First-principles data

OFR2 predicts that hexagonal Ru2Ge (P-62m) has a volume of 14 Å³/atom. DFT-r2SCAN predicts that monoclinic Hf2Ti3Bi2 (C2/m) has a volume of 21 Å³/atom. DFT-HSE06 predicts that SrCa2MoN4 (Pmn21) (at 4 GPa) has a volume of 15 Å³/atom. DFT-r2SCAN gives tetragonal Pb (I4/mmm) a volume of 31 Å³/atom. Measurements on Pb (Fm-3m) find a volume of 30.32 Å³/atom (diffraction). DFT-r2SCAN predicts that triclinic SrTaSO7 (P-1) has a volume of 14 Å³/atom. DFT-HSE06 predicts that monoclinic Al2Ga3N3As2 (C2) has a volume of 15 Å³/atom. PET-OMAD-S (machine-learned potential) predicts that monoclinic In2Ga3P4Sb (Cm) has a volume of 24 Å³/atom. DFT-r2SCAN predicts that cubic ZrPt3 has a volume of 16 Å³/atom. In experiments on it, the volume is 15.88 Å³/atom (diffraction). r2SCAN+U predicts that orthorhombic Mn2ScO5 (Pbam) has a volume of 10 Å³/atom. r2SCAN+D4 predicts that rhombohedral RaSrBr4 (R-3m) has a volume of 37 Å³/atom. DFT-r2SCAN gives CaZnSi (P63/mmc) a volume of 21 Å³/atom. DFT-r2SCAN predicts that švenekite (CaH4As2O8) has a volume of 11 Å³/atom. In the lab, it shows a volume of 10.99 Å³/atom (diffraction). DFT-r2SCAN gives monoclinic Y4Sn2Ge (C2/m) a volume of 28 Å³/atom. DFT-r2SCAN predicts that tetragonal La10S19 (P4_2/n) has a volume of 24 Å³/atom. DFT-PBEsol predicts that rhombohedral CdMg4S2Se3 (R3m) has a volume of 25 Å³/atom. SCAN predicts that KSnAs (P63mc) has a volume of 31 Å³/atom. Measurements on KSnAs (P63mc) find a volume of 31.21 Å³/atom (diffraction).